Calculated properties

formula & symmetry & case & method & remark & result & experimental value \\
\hline
CsNO2 & P3121 & - & r²SCAN+rVV10 & - & formation enthalpy -1.03 eV atom⁻¹ & CsNO2 (Pm-3m): formation enthalpy = -85 kcal/mol (298 K) \\
KVTe2 & R-3m & - & PBE & - & maximum atomic magnetic moment μ$_{max}$ 2.09 μB; magnetisation μ$_{0M}$ 0.19 T; modulus of the electron spin polarization P(E$_{F}$) 99 %; ferromagnetic stabilization energy relative to the lowest competing magnetic order 1 meV per magnetic atom & - \\
tetragonal C1 Ge2 Si1 & P$\bar{4}$m2, no. 115 & uniaxial strain ε = -2% along [001] & r2SCAN & - & average transverse strain 0.549 % & - \\
B1 sodium hydride & - & - & PBEsol & - & bulk modulus B 24 GPa & bulk modulus = 19.4 GPa (powder, high-pressure X-ray diffraction) \\
chalcopyrite cadmium germanium diphosphide & - & - & PET-OMAD-S (machine-learned potential) & - & stiffness matrix element C44 42.97 GPa; Poisson's ratio (Voigt–Reuss–Hill average) 0.299; longitudinal wave speed c$_{L}$ in a polycrystal 5.004 km/s; transverse sound velocity v$_{t}$ of the polycrystalline aggregate 2.681 km/s; elastic Debye temperature θ$_{D}$ 317.5 K & Debye temperature = 340 K (chalcopyrite) \\
CsCl-type MgLa & - & uniaxial strain ε = +1% along [001] & PBEsol & without LO-TO splitting & highest phonon wavenumber at q = 0 (without LO–TO splitting) 204 cm-1 & - \\
rhombohedral Ni1 Ru1 & R$\bar{3}$m, no. 166 & - & r2SCAN & - & mean density of states in a window of roughly ±0.2 eV centred on E$_{F}$ 1.188 states/eV per atom; average band velocity magnitude at E$_{F}$ 4.039 10⁵ m/s; direction-averaged Drude plasma frequency 7.722 eV; ħω_p,ab 8.072 eV; bare c-axis plasma frequency ω$_{p}$,c 6.968 eV; mean ρ$_{0}$ × λ over crystal directions 4.678 10⁻¹⁶ Ω m² & - \\
LiZn3 & P63/mmc & - & PBEsol, quasi-harmonic to first order & - & PBEsol coefficient of linear thermal expansion (CLTE) at 300 K, averaged over the three axes 25.9 10⁻⁶/K; average Grüneisen parameter at 300 K (PBEsol) 1.84 & - \\
cubic Ta1 Zn2 & Fd$\bar{3}$m, no. 227 & - & PBEsol & - & volume 14.3 Å³ per atom & - \\
cubic Ga1 Zn3 & Pm$\bar{3}$m, no. 221 & - & PBEsol & - & formation enthalpy 0.04 eV atom⁻¹ & - \\
cubic Co1 Lu1 Sb1 & F$\bar{4}$3m, no. 216 & - & r2SCAN & - & maximum atomic magnetic moment μ$_{max}$ 1.10 μB; magnetisation μ$_{0M}$ 0.00 T; modulus of the electron spin polarization P(E$_{F}$) 0.0 %; ferromagnetic stabilization energy relative to the lowest competing magnetic order -10 meV per magnetic atom & - \\
cubic Al1 Ho1 Li1 Pr1 & F$\bar{4}$3m, no. 216 & - & r2SCAN & - & theoretical density 5.52 g/cm3; signed distance to the hull of all other phases (positive above) 14 meV/atom; DOS at E$_{F}$ 0.75 per eV per atom & - \\